Benchmark for AgTaO(SeO3)2 (Cmcm)

Volume: measured: 13.96 Å³/atom (293 K, diffraction) | calculated: rev-vdW-DF2 13.96 Å³/atom; r2SCAN+rVV10 13.72 Å³/atom; r2SCAN+D3(BJ) 13.79 Å³/atom; MACE-MPA-0+D3(BJ) (machine-learned potential) 14.26 Å³/atom; HSE06+D3 14.28 Å³/atom
Band gap: measured: 3.55 eV (powder, 295 K, diffuse reflectance) | calculated: HSE 3.70 eV; r2SCAN+rVV10 2.51 eV; rev-vdW-DF2 2.09 eV; r2SCAN+D3(BJ) 2.44 eV; DFT-LDA 2.09 eV; r2SCAN-L 2.49 eV; HSE06+D3 3.84 eV; HSE12 4.27 eV